First-principles data

CdHgSSe in Ima2, no. 46, biaxially strained by +1% in the (001) plane by B3LYP → computed band gap 1.11 eV
LaAgO in P4/nmm, no. 129 by vdW-DF → computed band gap 0.00 eV
ZnO2 in Pa-3, -3% uniaxial strain along [111] by RS-DDH (remark: doubtful: the k-points may have missed a band edge, or a crossing of bands) → computed band gap 5.19 eV; vs observed: ZnO2 (Pa-3): band gap 4.6 eV (nanostructure, optical absorption)
TaZr$_2$C in Cmmm, no. 65, in the unit cell of TaTi$_2$C by LDA → computed band gap 0.00 eV
Zr2O3 in Pnma by r²SCAN → computed band gap 0.32 eV
Pd6Sn2Si in P-62m, (10-10) surface, 18.0 Å film by HSE → computed band gap 0.00 eV
CaCdSe2 in P4/nmm by HSE → computed band gap 1.89 eV
Ba$_2$Fe$_2$P$_2$N in C2/m, no. 12 by HSE → computed band gap 1.15 eV